First-principles data

At the GGA-PBEsol level, CdAs2 in I4122 shows a mean linear expansion coefficient α at 300 K of 7.692 ×10⁻⁶ K⁻¹, an overall Grueneisen parameter (T = 300 K) of 0.631, a constant-pressure heat capacity at 300 K of 71.73 J/(mol K) and a S at 298.15 K of 119.34 J/(mol K).
In the lab, Be2PN3 (Cmc21) shows a linear thermal expansion coefficient of 6.57 10⁻⁶/K (323 to 1173 K, high-temperature powder X-ray diffraction). At the r²SCAN level, Be2PN3 in Cmc21, no. 36 shows a mean linear expansion coefficient α at 300 K of 3.753 ×10⁻⁶ K⁻¹, an overall Grueneisen parameter (T = 300 K) of 0.997, a constant-pressure heat capacity at 300 K of 73.68 J/(mol K) and a S at 298.15 K of 38.712 J/(mol K).
As measured, CsI (Pm-3m) at ambient pressure has a Grüneisen parameter of 1.94, a heat capacity of 51.87 J/(mol K) (298 K) and a standard entropy of 123.05 J/(mol K) (298.15 K). As measured, CsI (cubic, Pm-3m) at ambient pressure has a linear thermal expansion coefficient of 50 10⁻⁶/K (single crystal). At the PET-OMAD-S (machine-learned potential) level, B2 cesium iodide (CsI) (under 2 GPa pressure) shows a mean linear expansion coefficient α at 300 K of 29.61 ×10⁻⁶ K⁻¹, an overall Grueneisen parameter (T = 300 K) of 1.925, a constant-pressure heat capacity at 300 K of 52.04 J/(mol K) and a S at 298.15 K of 113.42 J/(mol K).
According to PET-OMAD-S (machine-learned potential), IrRu in Pmma has a mean linear expansion coefficient α at 300 K of 6.025 ×10⁻⁶ K⁻¹, an overall Grueneisen parameter (T = 300 K) of 2.209, a constant-pressure heat capacity at 300 K of 47.30 J/(mol K) and a S at 298.15 K of 60.58 J/(mol K).
In the lab, TiN (Fm-3m) shows a linear thermal expansion coefficient of 9.35 10⁻⁶/K (δ, 293 to 1273 K), a heat capacity of 37.07 J/(mol K) (rock-salt, 298 K) and a standard entropy of 30.3 J/(mol K) (B1, 298.15 K). According to PET-OMAD-S (machine-learned potential), rock-salt titanium nitride (TiN) has a mean linear expansion coefficient α at 300 K of 5.603 ×10⁻⁶ K⁻¹, an overall Grueneisen parameter (T = 300 K) of 1.455, a constant-pressure heat capacity at 300 K of 36.78 J/(mol K) and a S at 298.15 K of 30.30 J/(mol K).
At the PET-OMAD-S (machine-learned potential) level, ordered Ba0.5Ca0.5Se in P4/mmm, no. 123 shows a mean linear expansion coefficient α at 300 K of 16.92 ×10⁻⁶ K⁻¹, an overall Grueneisen parameter (T = 300 K) of 1.745, a constant-pressure heat capacity at 300 K of 49.94 J/(mol K) and a S at 298.15 K of 87.46 J/(mol K).
In experiments on MgSe (phase not stated), the standard entropy is 62.8 J/(mol K) (298 K). In experiments on MgSe (rock salt, Fm-3m), the heat capacity is 47.98 J/(mol K) (298 K). According to r²SCAN, zincblende magnesium selenide (MgSe) has a mean linear expansion coefficient α at 300 K of 5.785 ×10⁻⁶ K⁻¹, an overall Grueneisen parameter (T = 300 K) of 0.603, a constant-pressure heat capacity at 300 K of 45.96 J/(mol K) and a S at 298.15 K of 63.88 J/(mol K).
At the r²SCAN level, MoNb in Fd-3m, no. 227 shows a mean linear expansion coefficient α at 300 K of 5.718 ×10⁻⁶ K⁻¹, an overall Grueneisen parameter (T = 300 K) of 1.652, a constant-pressure heat capacity at 300 K of 47.74 J/(mol K) and a S at 298.15 K of 58.90 J/(mol K).
In the lab, SnSe (Pnma) shows a heat capacity of 50.6 J/(mol K) (298.15 K) and a standard entropy of 92 J/(mol K). According to DFT-LDA, rock-salt tin selenide (SnSe) in Fm-3m, no. 225 has a mean linear expansion coefficient α at 300 K of 17.82 ×10⁻⁶ K⁻¹, an overall Grueneisen parameter (T = 300 K) of 2.171, a constant-pressure heat capacity at 300 K of 50.62 J/(mol K) and a S at 298.15 K of 91.60 J/(mol K).
According to r²SCAN, PdAl2 in Fm-3m, no. 225 has a mean linear expansion coefficient α at 300 K of 9.494 ×10⁻⁶ K⁻¹, an overall Grueneisen parameter (T = 300 K) of 1.547, a constant-pressure heat capacity at 300 K of 70.02 J/(mol K) and a S at 298.15 K of 85.92 J/(mol K).
According to r²SCAN, Al3GaN4 in Cm has a mean linear expansion coefficient α at 300 K of 2.936 ×10⁻⁶ K⁻¹, an overall Grueneisen parameter (T = 300 K) of 0.758, a constant-pressure heat capacity at 300 K of 124.64 J/(mol K) and a S at 298.15 K of 90.88 J/(mol K).
Measurements on HfC (Fm-3m) find a linear thermal expansion coefficient of 6.4 10⁻⁶/K (cubic, 298 to 1273 K), a heat capacity of 37.4 J/(mol K) (B1) and a standard entropy of 39.5 J/(mol K) (cubic, 298 K). At the PET-OMAD-S (machine-learned potential) level, B1 hafnium carbide (HfC) shows a mean linear expansion coefficient α at 300 K of 6.678 ×10⁻⁶ K⁻¹, an overall Grueneisen parameter (T = 300 K) of 1.751, a constant-pressure heat capacity at 300 K of 38.76 J/(mol K) and a S at 298.15 K of 41.58 J/(mol K).
According to PET-OMAD-S (machine-learned potential), ordered KMg0.5Zn0.5F3 in Fm-3m, no. 225 has a mean linear expansion coefficient α at 300 K of 17.69 ×10⁻⁶ K⁻¹, an overall Grueneisen parameter (T = 300 K) of 1.405, a constant-pressure heat capacity at 300 K of 113.15 J/(mol K) and a S at 298.15 K of 138.35 J/(mol K).
According to PET-OMAD-S (machine-learned potential), indium niobate (InNbO4) in P2/c, no. 13 has a mean linear expansion coefficient α at 300 K of 3.867 ×10⁻⁶ K⁻¹, an overall Grueneisen parameter (T = 300 K) of 0.735, a constant-pressure heat capacity at 300 K of 115.68 J/(mol K) and a S at 298.15 K of 115.92 J/(mol K).
At the PET-OMAD-S (machine-learned potential) level, ruthenium monosilicide (RuSi) in R-3m, no. 166 shows a mean linear expansion coefficient α at 300 K of 9.256 ×10⁻⁶ K⁻¹, an overall Grueneisen parameter (T = 300 K) of 2.312, a constant-pressure heat capacity at 300 K of 45.28 J/(mol K) and a S at 298.15 K of 49.96 J/(mol K).
At the PET-OMAD-S (machine-learned potential) level, Pd4SO3 in I-42m shows a mean linear expansion coefficient α at 300 K of 6.603 ×10⁻⁶ K⁻¹, an overall Grueneisen parameter (T = 300 K) of 1.029, a constant-pressure heat capacity at 300 K of 163.60 J/(mol K) and a S at 298.15 K of 184.24 J/(mol K).
In the lab, GeO2 (amorphous) shows a linear thermal expansion coefficient of 7.7 10⁻⁶/K (300 to 500 K, glass, below Tg) and a heat capacity of 52 J/(mol K) (293 K). In the lab, GeO2 (phase not stated) shows a standard entropy of 39.7 J/(mol K) (298 K). In the lab, GeO2 (rutile, P42/mnm) shows a Grüneisen parameter of 1.166 (293 K, thermal, from Hill average bulk modulus, ultrasonic pulse). At the PET-OMAD-S (machine-learned potential) level, cristobalite-type germanium dioxide (GeO2) in P41212, no. 92 shows a mean linear expansion coefficient α at 300 K of 9.396 ×10⁻⁶ K⁻¹, an overall Grueneisen parameter (T = 300 K) of 0.268, a constant-pressure heat capacity at 300 K of 53.64 J/(mol K) and a S at 298.15 K of 60.69 J/(mol K).
According to PET-OMAD-S (machine-learned potential), Pt4InSn7 in P-43m, no. 215 has a mean linear expansion coefficient α at 300 K of 13.73 ×10⁻⁶ K⁻¹, an overall Grueneisen parameter (T = 300 K) of 2.154, a constant-pressure heat capacity at 300 K of 299.5 J/(mol K) and a S at 298.15 K of 524.4 J/(mol K).
According to GGA-PBEsol, BeRuTi2 in P4/mmm has a mean linear expansion coefficient α at 300 K of 7.564 ×10⁻⁶ K⁻¹, an overall Grueneisen parameter (T = 300 K) of 1.501, a constant-pressure heat capacity at 300 K of 88.36 J/(mol K) and a S at 298.15 K of 93.68 J/(mol K).
According to PET-OMAD-S (machine-learned potential), RuPt3 in Pm-3m, no. 221 has a mean linear expansion coefficient α at 300 K of 8.255 ×10⁻⁶ K⁻¹, an overall Grueneisen parameter (T = 300 K) of 2.529, a constant-pressure heat capacity at 300 K of 97.72 J/(mol K) and a S at 298.15 K of 146.20 J/(mol K).
At the r²SCAN level, YGa3O6 in R3 shows a mean linear expansion coefficient α at 300 K of 6.825 ×10⁻⁶ K⁻¹, an overall Grueneisen parameter (T = 300 K) of 1.283, a constant-pressure heat capacity at 300 K of 192.5 J/(mol K) and a S at 298.15 K of 180.5 J/(mol K).
According to r²SCAN, cadmium cyanamide (CdCN2) in R-3m, no. 166 has a mean linear expansion coefficient α at 300 K of 9.604 ×10⁻⁶ K⁻¹, an overall Grueneisen parameter (T = 300 K) of 1.219, a constant-pressure heat capacity at 300 K of 70.00 J/(mol K) and a S at 298.15 K of 83.24 J/(mol K).
When YVO4 (I41/amd) is measured, the linear thermal expansion coefficient is 7.3 10⁻⁶/K and the heat capacity is 115 J/(mol K) (zircon, 298 K). According to r²SCAN, zircon-type yttrium orthovanadate (YVO4) has a mean linear expansion coefficient α at 300 K of 3.814 ×10⁻⁶ K⁻¹, an overall Grueneisen parameter (T = 300 K) of 0.691, a constant-pressure heat capacity at 300 K of 110.76 J/(mol K) and a S at 298.15 K of 113.04 J/(mol K).
At the PET-OMAD-S (machine-learned potential) level, GaBN2 in Cm, no. 8 shows a mean linear expansion coefficient α at 300 K of 4.128 ×10⁻⁶ K⁻¹, an overall Grueneisen parameter (T = 300 K) of 1.107, a constant-pressure heat capacity at 300 K of 57.12 J/(mol K) and a S at 298.15 K of 41.52 J/(mol K).
According to GGA-PBEsol, zinc-blende SiGe in F-43m (at 6 GPa) has a mean linear expansion coefficient α at 300 K of 2.084 ×10⁻⁶ K⁻¹, an overall Grueneisen parameter (T = 300 K) of 0.380, a constant-pressure heat capacity at 300 K of 42.22 J/(mol K) and a S at 298.15 K of 49.90 J/(mol K).
Experimentally, Lu2Si2O7 (C2/m) has a linear thermal expansion coefficient of 5.4 10⁻⁶/K (polycrystal, 295 to 1523 K, dilatometry up to 1250 °C). According to GGA-PBEsol, Lu2Si2O7 in C2/m has a mean linear expansion coefficient α at 300 K of 1.331 ×10⁻⁶ K⁻¹, an overall Grueneisen parameter (T = 300 K) of 0.263, a constant-pressure heat capacity at 300 K of 190.6 J/(mol K) and a S at 298.15 K of 197.9 J/(mol K).
According to DFT-LDA, CaSn3Te4 in Pm-3m has a mean linear expansion coefficient α at 300 K of 18.92 ×10⁻⁶ K⁻¹, an overall Grueneisen parameter (T = 300 K) of 2.188, a constant-pressure heat capacity at 300 K of 203.12 J/(mol K) and a S at 298.15 K of 382.16 J/(mol K).
According to DFT-LDA, ordered Na0.25Li0.75H in Pm-3m, no. 221 (remark: doubtful) has a mean linear expansion coefficient α at 300 K of 33.63 ×10⁻⁶ K⁻¹, an overall Grueneisen parameter (T = 300 K) of 1.302, a constant-pressure heat capacity at 300 K of 31.80 J/(mol K) and a S at 298.15 K of 25.02 J/(mol K).
In experiments on SiO2 (P41212), the linear thermal expansion coefficient is 12.5 10⁻⁶/K (α-cristobalite, 293 to 373 K), the linear thermal expansion coefficient is 52.7 10⁻⁶/K (low cristobalite, along c, 301 to 491 K), the heat capacity is 45 J/(mol K) (low cristobalite, 298 K) and the standard entropy is 43.4 J/(mol K) (α cristobalite, 298.15 K). In experiments on SiO2 (α-quartz, P3121), the Grüneisen parameter is 0.67 (293 K). According to GGA-PBEsol, α-cristobalite silica (SiO2) in P41212, no. 92 has a mean linear expansion coefficient α at 300 K of 29.50 ×10⁻⁶ K⁻¹, a linear thermal expansivity normal to the c-axis at 300 K of 21.40 ×10⁻⁶ K⁻¹, a c-axis coefficient of thermal expansion (CTE) at 300 K of 45.70 ×10⁻⁶ K⁻¹, an overall Grueneisen parameter (T = 300 K) of 0.655, a constant-pressure heat capacity at 300 K of 46.17 J/(mol K) and a S at 298.15 K of 47.61 J/(mol K).
At the r²SCAN level, MgCd3Se4 in Cm shows a mean linear expansion coefficient α at 300 K of 3.828 ×10⁻⁶ K⁻¹, an overall Grueneisen parameter (T = 300 K) of 0.421, a constant-pressure heat capacity at 300 K of 190.72 J/(mol K) and a S at 298.15 K of 324.08 J/(mol K).
According to r²SCAN, ordered SiSe0.5S1.5 in C2, no. 5 has a mean linear expansion coefficient α at 300 K of 9.345 ×10⁻⁶ K⁻¹, an overall Grueneisen parameter (T = 300 K) of 0.516, a constant-pressure heat capacity at 300 K of 62.55 J/(mol K) and a S at 298.15 K of 75.33 J/(mol K).
According to PET-OMAD-S (machine-learned potential), B2 ScPt has a mean linear expansion coefficient α at 300 K of 14.96 ×10⁻⁶ K⁻¹, an overall Grueneisen parameter (T = 300 K) of 2.688, a constant-pressure heat capacity at 300 K of 49.46 J/(mol K) and a S at 298.15 K of 85.44 J/(mol K).